DFT results

## Ca3Ta2O8 (space group I4_1/a, No. 88)
r²SCAN results
highest polar LO phonon frequency: 832 1/cm

## Hg2Cd2ZnTe5(22-3) surface (space group C2, No. 5)
r2SCAN+rVV10 results
surface energy γ: 0.34 J/m²

## TiV3C3 (space group R3m, No. 160), biaxially strained by +3% in the (0001) plane
r²SCAN results
unit-cell parameter a: 3.060 Å
cell length c: 27.46 Å
ρ_calc: 5.297 g/cc
average nearest-neighbor distance: 2.055 Å
minimum first-shell distance around V: 1.982 Å
longest V bond length in the first coordination shell: 2.184 Å

## Rb2SrCeBr8 (space group P2/m, No. 10)
r2SCAN+rVV10 results
ΔEf: -1.95 eV/atom

## MgY2F8 (space group C2/m, No. 12), uniaxially strained by +1.5% along [010]
PET-OMat-S (machine-learned potential) results
energy difference ΔE with respect to the unstrained lattice: 1.534 meV atom⁻¹
applied uniaxial stress (σ > 0 for tension): 2.436 GPa

## Zr2SSeTe2 (space group P3m1, No. 156), using the Mo2SSeTe2 cell parameters
r2SCAN+D3(BJ) results
lowest zone-centre optic mode frequency (negative when imaginary): 32.18 1/cm

## monoclinic LaNbO4
GW (G0W0 from r2SCAN) results
calculated minimum direct band gap: 5.90 eV
quasiparticle residue at the top of the valence band: 0.76
Z factor at the conduction band edge: 0.81
calculated band gap including spin-orbit coupling: 5.84 eV
calculated spin-orbit-corrected direct band-gap energy: 5.90 eV
experiment: band gap = 4.35 eV (monoclinic fergusonite, powder, UV-vis diffuse reflectance)

## Mn2CrVSe6 (space group R3, No. 146), calculated at 600 K
r²SCAN results
percentage ratio of third-order to harmonic forces under classical thermal sampling: 28
percent of heat-carrying phonon scattering due to four-phonon processes: 9
percentage contribution of tunneling to thermal conductivity: 10

## Ag2InGaSe4 (space group I-4, No. 82)
r2SCAN+rVV10 results
Ag phonon band center: 74 1/cm
In phonon band center: 123 1/cm
Ga phonon band center: 174 1/cm
Se phonon band center: 152 1/cm

## Fd-3m Ge(110) on P63/mmc CaIn2P2(10-10), fit 2
r2SCAN+rVV10 results
ideal work of separation (W_sep): 0.977 J/m²
shortest distance across the interface: 2.34 Å
interface dipole: 1.41 eV

## CaZrO3 (space group Pbam, No. 55)
r²SCAN results
average atomic basin volume of calcium from Bader analysis: 12.3 Å³
average atomic basin volume of zirconium from Bader analysis: 9.9 Å³
average atomic basin volume of oxygen from Bader analysis: 14.4 Å³

## amorphous P2O5/Al2O3-doped SiO2 (13.8 mol% P2O5 and 6 mol% Al2O3)
r2SCAN+rVV10 results
remark: a learned potential made the glass; the cells have voids; this method failed its lab check; its conductivities tend to be low
thermal conductivity (Allen-Feldman, 600 K): 1.04 W/m-K

## Nb(110) on CeO2(110) (fluorite structure)
r2SCAN+rVV10 with HSE06 band edges results
Ec − EF at the interface: 0.49 eV

## Sc2SeS2 (space group C2/c, No. 15)
r2SCAN+rVV10 results
ρ_calc: 3.52 g/cc
E_hull (compound itself excluded from the hull): 43 meV atom⁻¹
E_coh: 5.55 eV/atom

## Ba2AgHfSe5 (space group Cmc2_1, No. 36)
r2SCAN+rVV10 results
calculated band gap including spin-orbit coupling: 0.00 eV

## C2H2CdIN3S (space group Pbcn, No. 60)
r2SCAN+rVV10 results
principal EFG component Vzz at the Cd site: -8.32 ×10²¹ V/m²
quadrupole asymmetry parameter for cadmium: 0.57
principal EFG component Vzz at the S site: 21.4 ×10²¹ V/m²
quadrupole asymmetry parameter for sulfur: 0.59
absolute value of the nuclear quadrupole coupling constant of sulfur: 35.8 MHz
highest zero-field quadrupole resonance frequency of the S nuclei: 18.9 MHz